DFT results

- CaF2-type nickel disilicide: GGA-PBEsol volume 13.0 A^3/atom; vs measured: volume = 13.17 Å³/atom (diffraction)
- Ta (space group Im-3m): revPBE volume 18.5 A^3/atom; vs measured: volume = 18.06 Å³/atom (diffraction)
- θ-tantalum(III) nitride, +4.5% uniaxial strain along [0001]: PET-MAD-S 1.6 (machine-learned potential) volume 11.1 A^3/atom; vs measured: unstrained TaN (P-6m2): volume = 10.78 Å³/atom (diffraction)
- rhombohedral strontium chromium ruthenium oxide (Sr₂CrRuO₆) (space group R3̄, no. 148): r2SCAN+U volume 11.8 A^3/atom
- orthorhombic Li₂PdPt intermetallic (space group Imm2, no. 44): r²SCAN volume 13.6 A^3/atom
- ZrGa3 (space group I4/mmm): GGA-PBE volume 17.6 A^3/atom; vs measured: volume = 17.21 Å³/atom (diffraction)
- orthorhombic hafnium titanium nitride (Hf₂TiN₃) (space group Immm, no. 71), +3% biaxial strain in the (010) plane: GGA-PBEsol volume 11.3 A^3/atom
- beta-HgS (space group F-43m): LDA volume 24.7 A^3/atom; vs measured: volume = 25.05 Å³/atom (diffraction)
- face-centered cubic iridium, -1.5% biaxial strain in the (001) plane: GGA-PBE volume 14.2 A^3/atom; vs measured: unstrained Ir (Fm-3m): volume = 14.15 Å³/atom (diffraction)
- ZnAl2Te4 (space group Pc): r²SCAN volume 31.2 A^3/atom
- lonsdaleite (C) (space group P63/mmc): LCBOP (force field) volume 5.7 A^3/atom; vs measured: volume = 5.66 Å³/atom (diffraction)
- tetragonal Li₆Ba₂Cd intermetallic (space group P4/mmm, no. 123): r²SCAN volume 30.4 A^3/atom
- rock-salt MgSe (space group Fm-3m): PET-MAD-S 1.6 (machine-learned potential) volume 20.5 A^3/atom
- monoclinic indium(II) selenide (space group C2/m, no. 12): vdW-DF3-opt2 volume 33.4 A^3/atom
- tetragonal sodium tantalum telluride (Na₃TaTe₄) (space group P4̄2₁c, no. 114): GGA-PBE volume 33.1 A^3/atom
- cubic TiAu₂Al intermetallic (space group Fm3̄m, no. 225): PET-OMAD-S (machine-learned potential) volume 16.2 A^3/atom